Simulation summary

Crystal & Symmetry & lab value & Method & Result \\
\hline
Li2BeF4 & R-3 & volume = 10.82 Å³/atom (diffraction) & HSE06 & mean atomic volume 10.9 Å^3/atom \\
ordered In0.25Al0.75Sb & P-43m, cubic & - & r2SCAN+rVV10 and r2SCAN & hole Fröhlich coupling constant 0.154; polaronic binding energy of a hole 4.9 meV; polaron effective mass mp* (holes) 0.45 m₀; average energy of the polar longitudinal-optic modes 32 meV \\